We ran PET-OMAD-S (machine-learned potential) on C1 Ge3 (No. 115) (remark: without LO-TO splitting) and found that its top zone-centre optical mode is 566 cm⁻¹.
When marcasite FeS₂ (uniaxial strain ε = +1.5% along [001]) is calculated with PBEsol (remark: without LO-TO splitting), the top zone-centre optical mode is 479 cm⁻¹. In the lab, unstrained FeS2 (Pnnm) shows a highest zone-centre phonon of 455 cm⁻¹ (Raman scattering).
When Br4 C1 Lu2 N2 (No. 12) is calculated with r2SCAN+D4 (remark: without LO-TO splitting), the top zone-centre optical mode is 2034 cm⁻¹.
We ran PBEsol on CaAl2Si2-type BaCd2As2 (P-3m1) (remark: without LO-TO splitting) and found that its top zone-centre optical mode is 165 cm⁻¹.
We ran PBEsol on Al3 Cu1 (No. 221) (remark: without LO-TO splitting) and found that its top zone-centre optical mode is 340 cm⁻¹.
When hexagonal InGaO₃ (No. 194) (uniaxial strain ε = +1.6% along [0001]) is calculated with PBEsol (remark: without LO-TO splitting), the top zone-centre optical mode is 628 cm⁻¹.
When TlSe-type TlInTe₂ is calculated with r2SCAN+rVV10 (remark: without LO-TO splitting), the top zone-centre optical mode is 189 cm⁻¹.
When wurtzite BN is calculated with PBE (remark: without LO-TO splitting), the top zone-centre optical mode is 1111 cm⁻¹. Measurements on BN (hexagonal, AA' stacking, P63/mmc) find a highest zone-centre phonon of 1367 cm⁻¹ (infrared spectroscopy).
When IrCuAl2 (P-6m2) (on the lattice of AgCuAl2) is calculated with PBEsol (remark: without LO-TO splitting), the top zone-centre optical mode is 297 cm⁻¹.
When C1 N1 Ti2 (No. 123) is calculated with PBEsol (remark: without LO-TO splitting), the top zone-centre optical mode is 613 cm⁻¹.
We ran r2SCAN on NaAuS2 (Amm2) (remark: without LO-TO splitting) and found that its top zone-centre optical mode is 347 cm⁻¹.
When Ga1 In1 N2 (No. 115) is calculated with PBEsol (remark: without LO-TO splitting), the top zone-centre optical mode is 614 cm⁻¹.
When Al2 B2 K1 Na1 O7 (No. 5) is calculated with r2SCAN (remark: without LO-TO splitting), the top zone-centre optical mode is 1297 cm⁻¹.
When A15 W3Si (Pm-3n) is calculated with PET-OMAD-S (machine-learned potential) (remark: without LO-TO splitting), the top zone-centre optical mode is 323 cm⁻¹.
When In1 Li1 O2 (No. 123) (at a pressure of 5 GPa) is calculated with rev-vdW-DF2 (remark: without LO-TO splitting), the top zone-centre optical mode is 690 cm⁻¹.
We ran r2SCAN+rVV10 on B1 F6 Na3 (No. 82) (remark: without LO-TO splitting) and found that its top zone-centre optical mode is 1101 cm⁻¹.
We ran PBE on Cs2FI (R-3m) (remark: without LO-TO splitting) and found that its top zone-centre optical mode is 128 cm⁻¹.
We ran LDA on NaCl-type BaS (at a pressure of 1.5 GPa) (remark: without LO-TO splitting) and found that its top zone-centre optical mode is 163 cm⁻¹. Measurements on BaS (Fm-3m) at ambient pressure find a highest zone-centre phonon of 150 cm⁻¹ (infrared reflection TO mode).
When Al1 In1 N4 Sc2 (No. 160) is calculated with PET-MAD-S 1.6 (machine-learned potential) (remark: without LO-TO splitting), the top zone-centre optical mode is 722 cm⁻¹.
When Ba1 K2 O2 (No. 164) is calculated with r2SCAN+rVV10 (remark: without LO-TO splitting), the top zone-centre optical mode is 347 cm⁻¹.
When WC-type NbN (P-6m2) is calculated with PBEsol (remark: without LO-TO splitting), the top zone-centre optical mode is 547 cm⁻¹.
We ran r2SCAN on Li5 Nd9 O48 Ti16 (No. 6) (remark: without LO-TO splitting) and found that its top zone-centre optical mode is 847 cm⁻¹.
We ran r2SCAN on Cs2LiAsO4 (Cmc21) (remark: without LO-TO splitting) and found that its top zone-centre optical mode is 845 cm⁻¹.
When Al4 As1 P3 (No. 160) is calculated with PBE (remark: without LO-TO splitting), the top zone-centre optical mode is 452 cm⁻¹.
When geikielite (MgTiO₃) (at a pressure of 5 GPa) is calculated with PBEsol (remark: without LO-TO splitting), the top zone-centre optical mode is 721 cm⁻¹. Experimentally, MgTiO3 (R-3) at ambient pressure has a highest zone-centre phonon of 714 cm⁻¹ (powder, 293 K, Raman spectroscopy).
We ran r2SCAN on Ag1 Pd1 Sb1 Sn1 (No. 156) (remark: without LO-TO splitting) and found that its top zone-centre optical mode is 180 cm⁻¹.
When I5 K1 O12 (No. 5) is calculated with r2SCAN (remark: without LO-TO splitting), the top zone-centre optical mode is 818 cm⁻¹.
When KBaScF6 (Imm2) is calculated with r2SCAN (remark: without LO-TO splitting), the top zone-centre optical mode is 452 cm⁻¹.
When B1 F4 Li1 (No. 31) is calculated with r2SCAN (remark: without LO-TO splitting), the top zone-centre optical mode is 1130 cm⁻¹.
When F5 Hf1 Na1 (No. 63) is calculated with r2SCAN (remark: without LO-TO splitting), the top zone-centre optical mode is 609 cm⁻¹.
When Na2 O4 S1 (No. 5) is calculated with HSE06 (remark: without LO-TO splitting), the top zone-centre optical mode is 1160 cm⁻¹. Experiment gives Na2 O4 S1 (thenardite, Fddd) a highest zone-centre phonon of 1154 cm⁻¹ (Raman spectroscopy).
When tetragonal BaSnF₄ is calculated with r2SCAN+rVV10 (remark: without LO-TO splitting), the top zone-centre optical mode is 457 cm⁻¹. In experiments on it, the highest zone-centre phonon is 467 cm⁻¹ (powder, Raman at ambient pressure).